Calculations on blue gold (AuIn2) ([001] axis strained uniaxially by -1%) with DFT (PBEsol) yield a mean atomic volume of 23.3 Å3/atom. Measurements on unstrained AuIn2 (Fm-3m) find a volume of 22.91 Å³/atom (diffraction).

With DFT (r2SCAN), we obtain for Sc2In4O9 (space group P-3c1, #165) a computed bandgap of 3.07 eV.

With DFT (r2SCAN), we obtain for Be3P2 (space group P-4m2, #115) a mean atomic volume of 13.1 Å3/atom.

Calculations on a neutral Si vacancy (next to 2 C) in Si2CGe (space group Pmm2) (32-atom cell, from the pure elements) with DFT (LDA) (remark: doubtful: it includes the strain energy of another functional's geometry) yield a ΔE_f of 1.68 eV.